| Crystal | Symmetry | Case | Theory | Remark | Volume [Å³/atom] | expt. |
|---|---|---|---|---|---|---|
| Ta₂GaC MAX phase | P6₃/mmc | biaxially strained by +1.2% in the (0001) plane | AM05 | - | 14 | - |
| C8H10FeN4O6S2 | P-1 | - | r2SCAN+rVV10 | - | 10 | volume 10.16 Å³/atom (300 K, diffraction) |
| Sn0.233Y0.767Te | Fm-3m | random alloy | r2SCAN+rVV10 | The cell didn't keep the structure that is given, since its atoms moved up to 1.5 Å from their sites, so its values are those of a distorted form | 31 | - |
| pseudobrookite Sc₂TiO₅ | - | - | DFT (r2SCAN) | - | 13 | - |
| ZrVFe₄ | F4̄3m | - | DFT (r2SCAN) | - | 14 | - |
| NiSi2 | Fm-3m | - | DFT (PBEsol) | - | 13 | volume 13.17 Å³/atom (diffraction) |
| MnFe2Si | Fm-3m | - | DFT (PBEsol) | - | 11 | volume 10.92 Å³/atom (diffraction) |
| Cs₂Pt₂In | P3̄m1 | - | r2SCAN+rVV10 | - | 43 | - |